First-principles data

Calculations on electron transport in Cs3PtH5 (cesium platinum hydride) [No. 127] with HSE06 with spin–orbit coupling yield a highest power factor over relaxation time (300 K) of 8.7 ×10¹⁰ W/(m K² s), a highest power factor over relaxation time (600 K) of 22 ×10¹⁰ W/(m K² s) and a highest power factor over relaxation time (900 K) of 34 ×10¹⁰ W/(m K² s).
With r²SCAN, we obtain for Mg3Pt12Sb [P4/mmm] an interband ε2 (0.5 eV) of 57, an interband ε2 (0.75 eV) of 34, an interband ε2 (1 eV) of 34, an interband ε2 (1.25 eV) of 34, an interband ε2 (1.5 eV) of 41 and an interband ε2 (2 eV) of 31.
Calculations on MgO2H2(0001) with a tin(110) overlayer with r²SCAN+rVV10 (remark: this method failed a lab check: work of separation) yield a work of separation of 0.259 J/m².
Calculations on Sr3Y2O6 (strontium yttrium oxide) [No. 139] with PBEsol yield a formation energy of -3.03 eV per atom.
Calculations on a two-dimensional structure of ZrSn2S4Se2 [No. 12] (2-layer) with r²SCAN+D3(BJ) yield a cleavage energy of 0.31 J/m².
Calculations on La3GaN (lanthanum gallium nitride) [No. 74] with r²SCAN+rVV10 yield a nearest neighbours (La–N) of 2.53 Å and a nearest neighbours (La–Ga) of 3.35 Å.
Calculations on Cl on O's site in MgTi2O2(PO4)2 [P21/c] (site 4e at 0.23 0.16 1.0, in the growth that favours it most) with r²SCAN with HSE06 band edges (remark: further charges may be stable) yield a formation energy with Fermi level at valence band top (charge +1) of -2.98 eV and a formation energy with Fermi level at valence band top (charge 0) of 0.70 eV.
With r²SCAN, we obtain for Y2ZrInC [P4/mmm] a volume of 22.0 Å³ per atom.
With r²SCAN, we obtain for nickelphosphide (Ni3P) a volume of 10.6 Å³ per atom. Measurements on Ni3P (I-4) find a volume of 10.98 Å³/atom (diffraction).
With SCAN, we obtain for the Zr-Rh-Au compound ZrRh2Au [No. 123] a density of states within about 0.2 eV of the Fermi level of 0.785 states/eV per atom and a mean Fermi velocity of 3.246 10⁵ m/s.
With r²SCAN+rVV10, we obtain for MgBeTe2 (magnesium beryllium telluride) [No. 156] a net magnetic moment of 0.00 μB per atom.
With r²SCAN+rVV10, we obtain for HgGa4As4Se [R3m] a lattice thermal conductivity along a at 300 K by the Boltzmann equation in r2SCAN of 5.11 W/(m K), a lattice thermal conductivity along b at 300 K by the Boltzmann equation in r2SCAN of 5.11 W/(m K), a lattice thermal conductivity along c at 300 K by the Boltzmann equation in r2SCAN of 0.91 W/(m K), a free path beyond which half of the heat is carried at 300 K by the Boltzmann equation in r2SCAN of 18.3 nm, a mean lattice thermal conductivity with one isotope of each element at 300 K by the Boltzmann equation in r2SCAN of 3.76 W/(m K) and a share of the heat-carrying phonons' scattering that is by four-phonon collisions at 300 K by the Boltzmann equation in r2SCAN of 18.4 %.